DFT results

Task: estimate the r²SCAN result for Al₂Ba₃GeSi [Imm2].
Answer: atomic volume 31.9 Å^3/atom

Q: What does EAM (force field) give for TiTa [Pmma] (2 + 2 superlattice)?
A: The atomic volume is 17.7 Å^3/atom.

Q: What does HSE06 give for CrCo2 [Cmcm] (-1% biaxial strain in the (001) plane)?
A: The atomic volume is 9.9 Å^3/atom.

Q: What does PBEsol give for Ta₂Nb₂CN₂ [Imm2]?
A: The atomic volume is 11.9 Å^3/atom.

Q: What does r²SCAN give for SnInPd₂Ba [P4/nmm]?
A: The atomic volume is 24.7 Å^3/atom.

Q: What does r²SCAN give for Au₂CuF₈ [P2₁/c]?
A: The atomic volume is 13.8 Å^3/atom.

Task: estimate the r²SCAN result for beta-Li₃N.
Answer: atomic volume 8.4 Å^3/atom
Measurements on Li3N (P6/mmm) find a volume of 11.36 Å³/atom (diffraction).

Q: What does r²SCAN give for CoCaSb₂ [P4/nmm] (remark: doubtful)?
A: The atomic volume is 23.4 Å^3/atom.

Q: What does r²SCAN give for Ga₂InCo [Cmcm]?
A: The atomic volume is 16.0 Å^3/atom.

Q: What does HSE06 give for high-temperature hexagonal Al₂BaO₄ (-1.5% uniaxial strain along [0001])?
A: The atomic volume is 14.8 Å^3/atom.
Experiment gives unstrained Al2BaO4 (P6322) a volume of 14.88 Å³/atom (diffraction).

Task: estimate the PBEsol result for ThLi₂K₂O₄ [C2/m] (-1.5% biaxial strain in the (001) plane).
Answer: atomic volume 15.5 Å^3/atom

Q: What does LDA give for MoN [P6₃/mmc]?
A: The atomic volume is 9.6 Å^3/atom.
In the lab, MoN (P63mc) shows a volume of 10.01 Å³/atom (diffraction).

Task: estimate the r²SCAN result for Ba5Ru2O9Cl2 [P63/mmc].
Answer: atomic volume 20.5 Å^3/atom
In experiments on it, the volume is 20.60 Å³/atom (diffraction).

Task: estimate the r2SCAN+rVV10 result for K10Cd4Si4S17 [R3c].
Answer: atomic volume 26.8 Å^3/atom

Task: estimate the r2SCAN+rVV10 result for GaYTe₂ [R-3m].
Answer: atomic volume 30.7 Å^3/atom

Q: What does r2SCAN+rVV10 give for InSiAs [Imm2]?
A: The atomic volume is 25.1 Å^3/atom.